PBEsol run on Ga2AlP2Sb (Cm) (remark: doubtful) finished: directionally averaged hole effective mass (harmonic mean) = 0.183 m_e
PBEsol run on GaAl2N3 (I4/mmm), +1% [100] uniaxial strain finished: directionally averaged hole effective mass (harmonic mean) = 0.717 m_e, E(ε) − E(0) = 1.201 meV per atom, uniaxial stress σ (positive in tension) = 4.708 GPa
BLYP run on ScAlN2 (R3m), +0.8% [1-100] uniaxial strain (remark: doubtful) finished: directionally averaged hole effective mass (harmonic mean) = 2.239 m_e
PBEsol run on chalcopyrite copper gallium telluride finished: directionally averaged hole effective mass (harmonic mean) = 0.115 m_e, Hill-averaged shear modulus G_H = 26.58 GPa, VRH-averaged elastic modulus E = 68.88 GPa, elastic tensor component C11 = 79.38 GPa, elastic tensor component C12 = 45.02 GPa; vs experiment: Young's modulus = 60.4 GPa (chalcopyrite, ultrasound); CuGaTe2 (I-42d): hole mass = 0.65 m_e (powder, doped, 300 K, density-of-states mass from measured Seebeck and Hall data)
LDA run on antifluorite sodium selenide, at 2 GPa (remark: doubtful) finished: directionally averaged hole effective mass (harmonic mean) = 0.701 m_e
LDA run on GeSiO4 (P21), at 2 GPa (remark: doubtful) finished: directionally averaged hole effective mass (harmonic mean) = 3.290 m_e
LDA run on cubic sodium antimonide finished: directionally averaged hole effective mass (harmonic mean) = 0.170 m_e, Hill-averaged shear modulus G_H = 13.10 GPa, VRH-averaged elastic modulus E = 33.66 GPa, elastic tensor component C11 = 30.73 GPa, elastic tensor component C12 = 23.77 GPa
PBE+D3 run on antifluorite rubidium selenide, at 1 GPa (remark: doubtful) finished: directionally averaged hole effective mass (harmonic mean) = 2.209 m_e
r2SCAN run on Pb2SeTe (Pm), under biaxial strain of -1.5% in the (010) plane finished: directionally averaged hole effective mass (harmonic mean) = 0.122 m_e, average in-plane stress (tensile positive) = -1.226 GPa
PBE+D3 run on GaAlSb2 (P-4m2), under biaxial strain of -1.2% in the (001) plane finished: directionally averaged hole effective mass (harmonic mean) = 0.090 m_e, E(ε) − E(0) = 2.227 meV per atom, average in-plane stress (tensile positive) = -1.016 GPa
PBE run on GaScN2 (P3m1), at the lattice parameters of GaAlN2 (remark: doubtful) finished: directionally averaged hole effective mass (harmonic mean) = 3.993 m_e
LDA run on calcite CaCO3 (R-3c) finished: directionally averaged hole effective mass (harmonic mean) = 2.314 m_e
r²SCAN+rVV10 run on W4Se3Te5 (P3m1), +1.6% biaxial strain in the (0001) plane finished: directionally averaged hole effective mass (harmonic mean) = 1.164 m_e
PBEsol run on Li2TaNbO6 (R3), 2 + 2 superlattice (remark: doubtful) finished: directionally averaged hole effective mass (harmonic mean) = 2.459 m_e
PBEsol run on AlGaN2 (R-3m) (remark: doubtful) finished: directionally averaged hole effective mass (harmonic mean) = 0.858 m_e
PBEsol run on YScGaN3 (P3m1) finished: directionally averaged hole effective mass (harmonic mean) = 0.640 m_e, Hill-averaged shear modulus G_H = 81.34 GPa, VRH-averaged elastic modulus E = 214.3 GPa, elastic tensor component C11 = 348.5 GPa, elastic tensor component C12 = 140.2 GPa